Rb2KMnF6 (I4/m) was studied in r2SCAN+SOC, where its Mn orbital moment for magnetization along the c axis equals -0.027 μB.

Ba6Si5N2 (Pmmn) was studied in r2SCAN meta-GGA, where its average QTAIM charge of Ba equals 1.23 e, its average QTAIM charge of Si equals -0.64 e and its average QTAIM charge of N equals -2.09 e.

Within r2SCAN meta-GGA, Y2NiPd (P21/m) is found to have a main component Vzz of the EFG tensor at Ni of -4.63 ×10²¹ V/m², an EFG asymmetry parameter η at the Ni site of 0.48, a Ni quadrupolar coupling magnitude of 18.1 MHz, a max. NQR freq. (Ni) of 9.40 MHz, a main component Vzz of the EFG tensor at Pd of -5.06 ×10²¹ V/m² and an EFG asymmetry parameter η at the Pd site of 0.78.

the crystalline Ta3Ni–a-ZrO2 interface, interfacial oxygen 2 nm⁻² was studied in r2SCAN meta-GGA (remark: a learned potential made the glass), where its Φm,vac (separated metal slab) equals 4.326 eV and its unrelaxed interfacial separation energy per unit area equals 3.909 J m⁻².

HfTa2Nb3N6 (P-6m2) was studied in HSE06 hybrid DFT, where its electronic DOS in a window of about ±0.4 eV centered on the Fermi energy equals 0.140 states/eV per atom.

Within r2SCAN with HSE06 band edges, Ca vacancy in CaMgSe2 (R-3m) (in the growth that favours it most) is found to have a defect formation enthalpy with the Fermi energy at midgap of -0.49 eV.

L12 yttrium trialuminide was studied in r2SCAN meta-GGA, where its calculated bandgap equals 0.0 eV.

Within r2SCAN meta-GGA, K3Gd(PO4)2 (P21/m) is found to have a volume per atom of 14 Å³/atom. In experiments on K3Gd(PO4)2 (P21/m), the volume is 14.06 Å³/atom (293 K, diffraction).